Al<sub>4</sub>BC (P3m1)
functional: r2SCAN meta-GGA
bulk modulus: 111 GPa

W5Ir2B14 (Cmcm)
functional: r2SCAN meta-GGA
bulk modulus: 321 GPa

Sr<sub>2</sub>CaO<sub>3</sub> (P-3m1)
functional: r2SCAN meta-GGA
bulk modulus: 100 GPa

Mg<sub>15</sub>V (P-6m2)
functional: r2SCAN meta-GGA
bulk modulus: 42 GPa

Sr3La3Sn4 (Amm2)
functional: r2SCAN meta-GGA
bulk modulus: 42 GPa

Ca<sub>2</sub>CdO<sub>3</sub> (Immm)
functional: SevenNet-0 (machine-learned potential)
bulk modulus: 110 GPa

cubic trihafnium tetranitride (I-43d)
functional: vdW-DF2
bulk modulus: 129 GPa
experiment: bulk modulus = 227 GPa (powder, compression measurements)

NdCr3(BO3)4 (R32)
functional: r2SCAN+U
bulk modulus: 190 GPa